{"formula": "wurtzite ZnO", "sg": "P63mc", "case": "(10-10) surface, 5.7 Å film", "experiment": "bulk ZnO (P63mc): band gap = 3.4 eV", "xc": "HSE06@PBE", "computed smallest direct gap [eV]": 2.966}
{"formula": "B3As2N", "sg": "P3m1", "xc": "HSE", "computed smallest direct gap [eV]": 0.377}
{"formula": "NaCl-type barium selenide", "case": "-3% [111] uniaxial strain, lateral dimensions fixed", "experiment": "unstrained BaSe (NaCl structure, Fm-3m): smallest direct gap = 3.66 eV (2 K, at X)", "xc": "GLLB-SC", "computed smallest direct gap [eV]": 3.894}
{"formula": "gallium phosphide", "case": "+1.5% isotropic strain within the (001) plane", "experiment": "unstrained GaP (zincblende, F-43m): smallest direct gap = 2.8 eV (0 K)", "xc": "GGA-PBE", "computed smallest direct gap [eV]": 1.643}